Computed values

Task: estimate the HSE06 result for Sn2Te3 [Pnma, no. 62].
Answer: calculated E_gap 0.00 eV

Q: What does HSE06 give for Rb2HgSnBr6 [R-3]?
A: The calculated E_gap is 1.05 eV.

Task: estimate the r2SCAN result for BaPt5Si2 [Immm, no. 71].
Answer: calculated E_gap 0.00 eV

Q: What does r2SCAN give for SrRhAsO6 [P312]?
A: The calculated E_gap is 0.26 eV.

Task: estimate the HSE06 result for LaGaPoO6 [P-31c, no. 163].
Answer: calculated E_gap 3.43 eV

Task: estimate the HSE06 result for K2HfCl8 [C2/m].
Answer: calculated E_gap 4.40 eV

Task: estimate the HSE06 result for Sr2CN2BrI [Cm, no. 8].
Answer: calculated E_gap 5.09 eV

Q: What does HSE06 give for VFe4Rh [Cmmm, no. 65]?
A: The calculated E_gap is 0.00 eV.

Q: What does HSE06 give for HfTi2S6 [P-31m, no. 162]?
A: The calculated E_gap is 1.05 eV.

Task: estimate the HSE06 result for the (110) surface plane of Ta3Ru [Fm-3m, no. 225] (d_slab = 9.0 Å).
Answer: calculated E_gap 0.00 eV

Task: estimate the optB88-vdW result for Ge3SnSeTe3 [R3m, no. 160].
Answer: calculated E_gap 0.52 eV

Task: estimate the HSE06 result for Al2PSb [R3m, no. 160] (ε_biax = +2.4% in the (0001) plane, all other strains zero).
Answer: calculated E_gap 0.92 eV

Task: estimate the HSE06 result for the (010) surface of Ga2PSb [C2/m] (5.5 Å film).
Answer: calculated E_gap 0.00 eV

Task: estimate the HSE06 result for KLiSnS2 [C2/m, no. 12] (1 GPa).
Answer: calculated E_gap 2.42 eV

Task: estimate the r2SCAN result for AlB2-type magnesium diboride [P6/mmm, no. 191].
Answer: calculated E_gap 0.00 eV
Experiment gives MgB2 (P6/mmm) a band gap of 0 eV (a metal, no gap).

Q: What does AM05 give for SnPbGeCSi8 [P1, no. 1]?
A: The calculated E_gap is 0.00 eV.

Task: estimate the HSE06 result for hexagonal terbium trihydroxide [P6_3/m, no. 176] (remark: 4f levels left out).
Answer: calculated E_gap 5.49 eV

Task: estimate the HSE06 result for a random solid solution of Mg(VxAl1−x)2O4 (x = 0.875) [I4_1/a, no. 88].
Answer: calculated E_gap 2.75 eV

Task: estimate the HSE06 result for AgSe5 [Cc, no. 9].
Answer: calculated E_gap 0.00 eV

Q: What does r2SCAN give for Ba2Sr3Pt [C2/m, no. 12]?
A: The calculated E_gap is 0.00 eV.

Task: estimate the r2SCAN result for lanthanum dititanate pyrochlore.
Answer: calculated E_gap 3.27 eV
Experimentally, La2Ti2O7 (monoclinic perovskite, P21) has a band gap of 3.8 eV.

Q: What does r2SCAN give for MgGe2Se3 [Immm, no. 71]?
A: The calculated E_gap is 0.69 eV.

Q: What does r2SCAN give for NiPtAl2 [P4/mmm, no. 123]?
A: The calculated E_gap is 0.00 eV.

Q: What does r2SCAN give for Sc2PdGa2 [Amm2, no. 38]?
A: The calculated E_gap is 0.00 eV.